Simulation summary

formula; symmetry; case; theory; remark; result; experiment
cubic AgCl6Cs2Sb; -; -; a calculation of effective masses (r2SCAN on HSE06's structure, without spin-orbit coupling); -; "hole effective mass in the lightest direction 0.48 m_e; maximum eigenvalue of the hole effective-mass tensor 0.48 m_e; energy separation to the next band at the valence band maximum 1.28 eV; smallest splitting between the lowest and next conduction bands near the conduction band minimum 1.86 eV; minimum splitting between the top two valence bands near the VBM 1.18 eV; abs(Ec↑ − Ec↓) 0.00 eV"; -
NiPdRu; Fmm2, orthorhombic; -; AM05; -; net magnetic moment μ 0.00 μB per atom; -
Co4RhO5(OH)5; P21; -; r2SCAN+U+rVV10; -; "calculated density 5.14 g cm⁻³; E_compound − E_competing phases 58 meV/atom"; -
Mo; -; at 7.5 GPa; GGA-PBEsol; -; theoretical band-gap energy 0.00 eV; Mo (Im-3m) at ambient pressure: band gap = 0 eV (a metal, no gap)
PdUO4; I4/mmm; -; r2SCAN+rVV10; -; "shear modulus μ 64 GPa; elastic modulus (E) 169 GPa"; -
F9Hg6PTe4; R3, rhombohedral; -; r²SCAN; -; net magnetic moment μ 0.00 μB per atom; -
BCNbV; P3m1, trigonal; -; r²SCAN; -; "basal-plane ρλ 8.014 10⁻¹⁶ Ω m²; ρ0 × λ (∥ c) 7.734 10⁻¹⁶ Ω m²"; -
Bi2CTi2Tl; P63/mmc, hexagonal; -; r²SCAN; -; net magnetic moment μ 0.00 μB per atom; -
NiPd; P4/nmm; 2 + 2 superlattice; revPBE; -; theoretical band-gap energy 0.00 eV; -
CoFeH2O4; Pmc21, orthorhombic; -; r2SCAN+U+rVV10; -; E_form -1.29 eV per atom; -
HfSSe; P21/m, monoclinic; free-standing 2D crystal, 2 layers; PW91; doubtful: it includes the strain energy of another functional's geometry; cleaving energy -0.02 J m-2; -
Mn2O5Ti; Cmcm, orthorhombic; -; r2SCAN+U; -; net magnetic moment μ 0.00 μB per atom; -
C1b MnPtSb; -; V_Mn^× defect, 24-atom cell, from the pure elements; PET-OMat-S (machine-learned potential); -; ΔEf 0.85 eV; -
Ca2O3Pd; Immm, orthorhombic; -; LAK; -; cell volume per atom 13.6 A^3/atom; -
OsSTe; P213, cubic; -; r²SCAN; -; cell volume per atom 18.5 A^3/atom; -
GaBNAs; P-6m2; +0.5% biaxial strain in the (0001) plane; PBE+D3(BJ); -; cell volume per atom 15.8 A^3/atom; -
Cl2NiO2Sr2; I4/mmm, tetragonal; -; r²SCAN; -; "max. atomic moment 1.54 μB; μ_0M_s 0.00 T"; -
CsF6Ir; R-3, rhombohedral; -; r²SCAN; -; "calculated density 5.15 g cm⁻³; E_compound − E_competing phases -71 meV/atom; E_coh per atom 3.80 eV per atom"; -
LiAuCl2; P42/mcm; -; r2SCAN+rVV10; -; "calculated density 4.56 g cm⁻³; E_compound − E_competing phases 135 meV/atom; E_coh per atom 3.11 eV per atom"; -
hexagonal MoP; -; at 4 GPa; GGA-PBE; -; "density of electronic states g(E) within roughly 0.2 eV on either side of the Fermi level 0.395 states/eV per atom; mean magnitude of the group velocity on the Fermi surface 6.137 10⁵ m/s"; -
Al2NiTi; Fm-3m, cubic; at 4.5 GPa; RPBE; doubtful; net magnetic moment μ 0.32 μB per atom; -
AgGeNi2; Fm-3m, cubic; -; PET-OMat-S (machine-learned potential); -; lowest zone-center optical phonon frequency (negative if imaginary) 143.7 cm⁻¹; -
rocksalt BrLi; Fm-3m, cubic; at 5 GPa; PET-OMAD-S (machine-learned potential); -; cell volume per atom 17.4 A^3/atom; BrLi (Fm-3m) at ambient pressure: volume = 20.81 Å³/atom (diffraction)
Cu3O6Y; C2/m, monoclinic; -; r²SCAN; -; "calculated density 4.85 g cm⁻³; E_compound − E_competing phases 142 meV/atom; E_coh per atom 4.64 eV per atom"; -
AlAuLa; Imm2, orthorhombic; -; r²SCAN; -; theoretical band-gap energy 0.00 eV; -
B2OS2; Cmcm, orthorhombic; -; r2SCAN+rVV10; -; theoretical band-gap energy 3.15 eV; -
α-B; R-3m, rhombohedral; -; GGA-PBEsol; -; directional harmonic mean hole mass ⟨1/mh*⟩⁻¹ 0.278 m_e; B (β-rhombohedral, R-3m): hole mass = 1.8 m_e
As2Hf4SbTi2; I-4m2, tetragonal; -; r²SCAN; the magnetic order is undecided; "max. atomic moment 0.36 μB; μ_0M_s 0.00 T; Fermi-level spin polarization magnitude 0.0 %; lowest energy among non-FM spin configurations, referenced to FM -3 meV per magnetic atom"; -
C2GeSi; R3m, rhombohedral; +1.6% biaxial strain in the (0001) plane; PBE0@PBE; -; theoretical band-gap energy 1.86 eV; -
F5H4NO; C2, monoclinic; -; optB86b-vdW; -; E_form -1.32 eV per atom; -
LiRh6Si4; P-6m2; -; r²SCAN; -; E_form -0.81 eV per atom; -
Ni3S2Sc2; R-3m, rhombohedral; -; MACE-MPA-0 (machine-learned potential); -; "GH 43.16 GPa; VRH-averaged elastic modulus E 111.0 GPa; C11 158.2 GPa; C12 57.27 GPa; C13 58.79 GPa; C33 120.4 GPa"; -